First-principles data

r2SCAN+rVV10 gives ZrSeS (P21/m) (at 600 K) a phonon thermal conductivity (κph) of 3.8 W/(m·K), a lattice thermal conductivity κ_pure of isotopically pure material of 3.8 W/(m·K), a κ_lat (grain size 100 nm) of 2.7 W/(m·K), a thermal diffusivity of the lattice of 2.3 mm²/s, a constant-volume heat capacity of 1.66 MJ/(m³ K) and a Cv-weighted anharmonic phonon linewidth as % of frequency of 7.8.
DFT (r2SCAN) gives the Mn-V-Al compound Mn2VAl (P4/mmm, tetragonal) a shear modulus of 85.8 GPa, a modulus of elasticity of 204 GPa, a Poisson's coefficient ν of 0.19, a D_calc of 5.60 g/cm³, a bulk modulus −V(∂P/∂V) of 108 GPa and a Ranganathan–Ostoja-Starzewski anisotropy index of 1.1.
DFT (r2SCAN) gives BaPt3Cu2 (P6/mmm) a lowest zone-centre optic mode frequency (negative when imaginary) of 72.54 cm^-1.
DFT (r2SCAN) predicts that the Rh-Ir-Al compound Rh2IrAl (I4/mmm, tetragonal) has an interband ε2 at 0.5 eV of 63, an interband ε2 at 0.75 eV of 62, an interband ε2 at 1 eV of 50, an interband ε2 at 1.25 eV of 47, an interband ε2 at 1.5 eV of 41 and an interband ε2 at 2 eV of 36.
DFT (r2SCAN) gives the Fe-Mn-Sn compound Fe2MnSn (I4mm, tetragonal) a net spin moment of 0.0 μB/atom. Experimentally, Fe2MnSn (P63/mmc) has a saturation moment per atom of 1.468 μB (polycrystal, 10 K).
DFT (r2SCAN) gives S substituting for Si at the CoSi2(110)/Si(110) interface (1.59 x 10^14 cm^-2) (remark: an idealized interface; this method failed its lab check) an n-type Schottky barrier height of 0.25 eV and a hole Schottky barrier height of 0.53 eV.
r2SCAN+rVV10 gives Sn4SiS6 (Cc) a mean Sn Bader volume of 26.8 Å3, a mean Si Bader volume of 5.6 Å3 and a mean S Bader volume of 30.8 Å3.
DFT (r2SCAN) predicts that the (012) surface of Ca3Ag3In8 (Immm) has a work function Φ of 3.8 eV.
r2SCAN+rVV10 gives the barium ytterbium cadmium antimonide BaYbCdSb2 (Cmc21, orthorhombic) a ⟨q_Bader⟩(Ba) of 1.31 e, a ⟨q_Bader⟩(Yb) of 1.35 e, a ⟨q_Bader⟩(Cd) of 0.09 e and a ⟨q_Bader⟩(Sb) of -1.37 e.
DFT-PBEsol predicts that Cs2OsO2Br4 (C2/m, monoclinic) has a hole effective mass (harmonic mean over directions) of 2.551 m_e.
DFT (LDA) gives BaRhPb3 (I4mm) a D(E) averaged from about 0.2 eV below to about 0.2 eV above EF of 0.457 states/eV per atom.
r2SCAN+rVV10 with HSE06 band edges gives Cd vacancy in Cd4ZnSe5 (R3m) (site 3a at 0 0 0.2, in the growth that favours it most) an E_form (EF at midgap) of 1.45 eV.
hybrid DFT (HSE06) gives pyrochlore Gd2Hf2O7 a calculated minimum direct energy gap of 5.04 eV.
r2SCAN+rVV10 predicts that the nickel palladium telluride Ni2PdTe3 (P21/m, monoclinic) has an E_form of -0.2 eV atom⁻¹.
r2SCAN shifted to the HSE06 gap gives the copper magnesium oxide CuMg9O10 (C2/m, monoclinic) a n at 589 nm along the indicatrix axis 22° from the crystallographic c axis of 1.71, a b-axis refractive index at 589 nm of 1.71 and an index of refraction at 589 nm along a principal axis tilted 11° from a of 1.74.
PET-OMat-S (machine-learned potential) predicts that In2AlAs2Sb (Cm, monoclinic) has a V/N of 29 Å³/atom.
r2SCAN+rVV10 predicts that Sr3Sn2As4 (C2/c) has an E_form of -1.0 eV atom⁻¹.
r2SCAN shifted to the HSE06 gap gives BaPuTiO6 (P-31c) a calculated E_onset − Eg of 0.04 eV, a threshold energy for direct absorption of 10 per micrometer of 3.12 eV, a direct optical absorption coefficient α at λ = 589 nm of 0.00 per μm and a maximum theoretical PV efficiency for a 0.5-micrometer-thick absorber (direct absorption only) of 8.5 %.
DFT (r2SCAN) predicts that a (11-20) slab of ordered Mg0.5Hg0.5S (P3m1, trigonal) (top layer MgHgS2, then MgHgS2, from the bulk band edges) has a CBM depth below vacuum of 4.7 eV.
DFT (LDA) gives Al6N2P3As (P3m1, trigonal) (+2% biaxial strain parallel to (0001)) a V/N of 17 Å³/atom.
DFT (r2SCAN) predicts that YMg2Al (F-43m) has a lightness in the CIE L*a*b* color space of 81, a CIELAB a* of 1, a b* (CIELAB color) of -5 and a metric chroma C*ab of 5.
r2SCAN+rVV10 gives the silver beryllium tin selenide Ag2BeSnSe4 (I-4, tetragonal) a mean phonon frequency ⟨ω⟩ for Ag atoms of 74 cm^-1, a mean phonon frequency ⟨ω⟩ for Be atoms of 443 cm^-1, a mean phonon frequency ⟨ω⟩ for Sn atoms of 141 cm^-1 and a mean phonon frequency ⟨ω⟩ for Se atoms of 150 cm^-1.
DFT (r2SCAN) gives SrGdO(BO3) (Pnma, orthorhombic) a V/N of 14 Å³/atom.
HSE06+D3 predicts that the indium selenide InSe (R3m, rhombohedral) has a calculated minimum direct energy gap of 1.13 eV, a calculated SOC-corrected band gap of 1.10 eV, a D_calc of 5.72 g/cm³ and a formation energy with respect to competing phases of 7 meV per atom. Measurements on it find a smallest direct gap of 1.35 eV (rhombohedral), a band gap of 1.26 eV (300 K, Photoluminescence) and a density of 5.59 g/cm³ (rhombohedral).
DFT (r2SCAN) gives Heusler Co2TiGe a root-mean-square displacement of Co along one axis at 0 K of 0.039 Å, a root-mean-square displacement of Ti along one axis at 0 K of 0.038 Å and a root-mean-square displacement of Ge along one axis at 0 K of 0.036 Å.
r2SCAN+U gives orthorhombic Ni3(AsO4)2 (at 600 kelvin) a third-order anharmonic force in classically sampled thermal configurations as a percent of the harmonic force of 22, a percentage contribution of four-phonon processes to the scattering of heat-carrying phonons of 6 and an off-diagonal contribution to lattice thermal conductivity in percent of 9.
DFT (r2SCAN) predicts that the hafnium aluminum nitride Hf3AlN (Cmcm, orthorhombic) has a dω_max/dP of 4.7 cm-1/GPa, a γi of the highest-frequency mode of 1.43, a lowest mode Grüneisen constant from 50 cm-1 upwards of 0.8 and a B of 162 GPa. Experiment gives Hf3AlN (phase not stated) a bulk modulus of 149 GPa (ceramic).
WC predicts that the tantalum silicide Ta3Si (P1, triclinic) has a D(E) averaged from about 0.4 eV below to about 0.4 eV above EF of 0.669 states/eV per atom.
r2SCAN with HSE06 band edges predicts that Cl on S's site in Na6MgS4 (P63mc) (site 6c at 0.19 0.81 0.6, in the growth that favours it most) has a ΔEf(q = +1) with the Fermi energy at the VBM of -2.09 eV and a ΔEf(q = 0) with the Fermi energy at the VBM of 1.40 eV.
DFT (r2SCAN) gives the iron iridium germanide Fe2IrGe (F-43m, cubic) an interband ε2 at 0.5 eV of 29, an interband ε2 at 0.75 eV of 21, an interband ε2 at 1 eV of 20, an interband ε2 at 1.25 eV of 15, an interband ε2 at 1.5 eV of 24 and an interband ε2 at 2 eV of 28.
r2SCAN+rVV10 predicts that the silver gold aluminum telluride AgAuAl2Te4 (I-42m, tetragonal) has a calculated band gap Eg of 0.8 eV.
DFT (r2SCAN) predicts that a (100) slab of hafnium iron iridium boride Hf2FeIr5B2 (P4/mbm, tetragonal) has a surface energy of 2.7 J/m2.